Computed values

orthorhombic Ta5B6(010) on cubic RuAl(110) was studied in r²SCAN+rVV10, where its shortest interatomic distance across the interface equals 1.93 Å.
Mn6(PO4)4·H2O (Cc, No. 9) was studied in r²SCAN+U, where its volume equals 11.5 Å³/atom. Measurements on it find a volume of 11.43 Å³/atom (diffraction).
Within r2SCAN meta-GGA, β-CdP2 (P4_32_12, No. 96) is found to have a linear strain along a (%) per 1% increase in volume of 0.36 and a percent c-axis strain at 1% volumetric strain of 0.27.
Within r²SCAN+U, Cr4Zr3NbF24 (Pm, No. 6) is found to have a volume of 17.1 Å³/atom.
RaUSi2O8 (Cmcm) was studied in HSE06 hybrid DFT, where its calculated direct gap E_g^dir equals 4.63 eV, its calculated band gap with SOC equals 4.37 eV and its calculated minimum direct band gap with spin-orbit coupling equals 4.37 eV.
Mg2Sn2AsP3 (C2, No. 5) was studied in r²SCAN+rVV10, where its density equals 3.71 g/cc, its energy above the lowest-energy combination of other phases equals 2 meV per atom and its atomization energy per atom equals 3.44 eV per atom.
a CaZrO3/KNb0.25Ta0.75O3 heterostructure, (001) orientation, at the in-plane lattice constant of CaZrO3 was studied in a dielectric-dependent hybrid with spin–orbit coupling (remark: this method failed a lab check: barrier for electrons), where its conduction band discontinuity ΔE_c (positive if higher in KNb0.25Ta0.75O3) equals -2.333 eV.
CdHCl (P21/c) was studied in r2SCAN meta-GGA, where its V_zz(Cl) equals -4.33 ×10²¹ V/m², its EFG asymmetry parameter η at the Cl site equals 0.28, its magnitude of the Cl quadrupole coupling constant equals 8.55 MHz and its highest NQR transition frequency for Cl equals 4.33 MHz.